Calculated properties

IrCuAl2 in P-6m2, no. 187 was studied in r²SCAN, where its mean density of states in a window of roughly ±0.2 eV centred on E_F equals 0.535 states/eV per atom. Within PBE+SOC, Rb in Im-3m is found to have a mean density of states in a window of roughly ±0.2 eV centred on E_F of 0.887 states/eV per atom and a Fermi-surface average of v_F of 7.336 10⁵ m/s. TiWMoAl5 in P4/mmm, no. 123 was studied in DFT-LDA, where its mean density of states in a window of roughly ±0.2 eV centred on E_F equals 0.725 states/eV per atom. Within r²SCAN, body-centered cubic Mo (at a pressure of 10 GPa) is found to have a mean density of states in a window of roughly ±0.2 eV centred on E_F of 0.558 states/eV per atom, a Fermi-surface average of v_F of 8.539 10⁵ m/s, a ħω_p (directional average) of 9.044 eV and a directionally averaged resistivity–mean free path product of 5.942 10⁻¹⁶ Ω m². Measurements on Mo (Im-3m) find a product of resistivity and mean free path of 7.7 10⁻¹⁶ Ω m² (film, 295 K, by Fuchs' model, Fuchs-Sondheimer fit of resistivity against thickness). Measurements on Mo (Im-3m) at ambient pressure find a plasma energy of 5.78 eV (from infrared Drude fit, optical). Within GGA-PBE, the (10-10) surface of Zr2CN in P-3m1, no. 164 (t_film = 8.4 Å) is found to have a mean density of states in a window of roughly ±0.2 eV centred on E_F of 0.631 states/eV per atom. face-centered cubic Zn was studied in SCAN, where its mean density of states in a window of roughly ±0.2 eV centred on E_F equals 0.294 states/eV per atom. HfVCSi in P4/mmm, no. 123 (fixed HfZrCSi cell) was studied in GGA-PBEsol, where its mean density of states in a window of roughly ±0.2 eV centred on E_F equals 0.739 states/eV per atom, its Fermi-surface average of v_F equals 2.741 10⁵ m/s, its spin polarization near E_F equals 31.48 % and its maximum local spin moment equals 0.544 Bohr magnetons. Within GGA-PBE, TaMo in Pm-3m is found to have a mean density of states in a window of roughly ±0.2 eV centred on E_F of 0.638 states/eV per atom, a Fermi-surface average of v_F of 7.461 10⁵ m/s, a ħω_p (directional average) of 7.856 eV and a directionally averaged resistivity–mean free path product of 6.948 10⁻¹⁶ Ω m². CsCl-type ScCu was studied in SCAN, where its mean density of states in a window of roughly ±0.2 eV centred on E_F equals 0.631 states/eV per atom and its Fermi-surface average of v_F equals 5.369 10⁵ m/s. Within GGA-PBE, ordered Zr0.25Ti0.75N in Cmmm, no. 65 is found to have a mean density of states in a window of roughly ±0.2 eV centred on E_F of 0.424 states/eV per atom. Within DFT-LDA, SrRh2 in Fd-3m is found to have a mean density of states in a window of roughly ±0.2 eV centred on E_F of 1.113 states/eV per atom. WMo2Pt in P4/mmm, no. 123 was studied in PW91, where its mean density of states in a window of roughly ±0.2 eV centred on E_F equals 0.833 states/eV per atom and its Fermi-surface average of v_F equals 5.868 10⁵ m/s. Pb3Hg2Te5 in C2/m, no. 12 ((100) biaxial strain, ε = +1.2%) was studied in r²SCAN, where its mean density of states in a window of roughly ±0.2 eV centred on E_F equals 0.236 states/eV per atom. Within vdW-DF, PtPdSi2 in Pmc21, no. 26 is found to have a mean density of states in a window of roughly ±0.2 eV centred on E_F of 0.251 states/eV per atom. TiGeSi in Fdd2 was studied in DFT-LDA, where its mean density of states in a window of roughly ±0.2 eV centred on E_F equals 0.373 states/eV per atom. Cu3Au-type PtCu3 (at a pressure of 6 GPa) was studied in GGA-PBEsol (remark: doubtful), where its mean density of states in a window of roughly ±0.2 eV centred on E_F equals 0.475 states/eV per atom and its Fermi-surface average of v_F equals 5.092 10⁵ m/s. alpha-Sn in Fd-3m, no. 227 (uniaxially strained by +2% along [111]) was studied in GGA-PBEsol, where its mean density of states in a window of roughly ±0.2 eV centred on E_F equals 0.080 states/eV per atom, its total energy per atom referenced to zero strain equals 2.410 meV per atom and its uniaxial stress (tension positive) equals 1.185 GPa. NiAs-type VP in P63/mmc, no. 194 was studied in TPSS, where its mean density of states in a window of roughly ±0.2 eV centred on E_F equals 0.576 states/eV per atom. Within GGA-PBEsol, VTiSi4 in F222 (on the lattice of HfTiSi4) is found to have a mean density of states in a window of roughly ±0.2 eV centred on E_F of 0.370 states/eV per atom, a ħω_p (directional average) of 3.552 eV and a directionally averaged resistivity–mean free path product of 20.30 10⁻¹⁶ Ω m². Within GGA-PBE, AgAuSn2 in P-3m1, no. 164 is found to have a mean density of states in a window of roughly ±0.2 eV centred on E_F of 0.377 states/eV per atom and a Fermi-surface average of v_F of 10.24 10⁵ m/s. Within LDA+SOC, blue gold (AuIn2) ((001) biaxial strain, ε = -2%) is found to have a mean density of states in a window of roughly ±0.2 eV centred on E_F of 0.346 states/eV per atom and a Fermi-surface average of v_F of 10.95 10⁵ m/s. Within GGA-PBE, the (11-20) surface of HfN in P63mc, no. 186 (t_film = 8.6 Å) is found to have a mean density of states in a window of roughly ±0.2 eV centred on E_F of 0.351 states/eV per atom. Within GGA-PBE, TaWNb2 in Fm-3m is found to have a mean density of states in a window of roughly ±0.2 eV centred on E_F of 1.002 states/eV per atom and a Fermi-surface average of v_F of 6.422 10⁵ m/s. hexagonal close-packed Ru was studied in revTPSS, where its mean density of states in a window of roughly ±0.2 eV centred on E_F equals 0.771 states/eV per atom and its Fermi-surface average of v_F equals 7.080 10⁵ m/s.